DFT results

When unstrained ScCu2In (Fm-3m) is measured, the volume is 16.09 Å³/atom (diffraction). DFT (r2SCAN) gives Heusler ScCu2In (Fm-3m, cubic) (biaxially strained by +1% in the (001) plane) a volume of 16.2 Å^3/atom.

DFT (r2SCAN) predicts that K3MnH5 (I4/mcm) has a vibrational free energy at 50 K of 83 meV per atom, a vibrational free energy at 100 K of 80 meV per atom, a vibrational free energy at 200 K of 66 meV per atom, a vibrational free energy at 298 K of 44 meV per atom, a vibrational free energy at 600 K of -55 meV per atom and a vibrational free energy at 1000 K of -238 meV per atom.

hybrid DFT (HSE06) predicts that SiGe3N4O2 (P1, triclinic) (biaxially strained by +4.5% in the (001) plane) has a calculated smallest valence-to-conduction band gap at the same k-point of 4.296 eV and a ⟨σ_∥⟩ (tension positive) of 10.94 GPa.

r2SCAN+rVV10 shifted to the HSE06 gap predicts that Rb3Tb3TeS8 (R-3m, rhombohedral) has an ordinary index n_o at 589 nm (E ⊥ c) of 2.84 and an index of refraction for c-polarized light (589 nm) of 2.41.

DFT (r2SCAN) gives Zr2Zn2InAl (P-6m2, hexagonal) an electronic DOS at the Fermi energy of 0.34 per eV per atom.

DFT (r2SCAN) predicts that Lu6WO12 (P21/c, monoclinic) has an E_f of -3.55 eV atom⁻¹.

r2SCAN+D4 gives Al at the Cd position (site 2 of 2) in Cd2Zn3S5 (Cm, monoclinic) (on 1 of 6 sublattice sites) a calculated largest eigenvalue gap in the neighborhood of the Fermi level of 2.178 eV and a calculated occupied-unoccupied gap of 0.000 eV.

hybrid DFT (HSE06) predicts that rhombohedral BFO has a calculated bandgap energy of 3.45 eV.

DFT (r2SCAN) predicts that the (10-12) surface of HfTiAl (P63/mmc) has an electron work function of 3.97 eV.

r2SCAN+U predicts that CrNbVO6 (P42nm, tetragonal) has an E_f of -2.65 eV atom⁻¹.

r2SCAN with HSE06 band edges predicts that Mg on In's site in SrIn2O4 (Pnma) (site 4c at 0.07 0.25 0.39) has a number of unpaired electrons in the +1 charge state of 0.00, a number of unpaired electrons in the 0 charge state of 1 and a number of unpaired electrons in the -1 charge state of 0.00.

DFT-PBEsol gives Ta3W3Si2Ge (P-62m) a volume of 15.4 Å^3/atom.

r2SCAN+rVV10 gives Sr2CaRh (Cmcm, orthorhombic) an elastic stiffness constant C11 of 51.1 GPa, an elastic stiffness constant C12 of 17.0 GPa, an elastic stiffness constant C13 of 16.6 GPa, an elastic stiffness constant C22 of 32.9 GPa, an elastic stiffness constant C23 of 10.5 GPa and an elastic stiffness constant C33 of 39.0 GPa.

r2SCAN+U gives NiSbF5 (P-1, triclinic) an electron effective mass at 5° from [1−10] of 1.6 mₑ and an electron effective mass at 15° from [111] of 6.0 mₑ.

DFT (r2SCAN) gives Ca2PtAuAl4 (Amm2, orthorhombic) an elastic stiffness constant C44 of 41.4 GPa, an elastic stiffness constant C55 of 40.8 GPa and an elastic stiffness constant C66 of 75.8 GPa.

mBJ predicts that PbAu2GeO4 (I222, orthorhombic) has a calculated smallest valence-to-conduction band gap at the same k-point of 1.789 eV.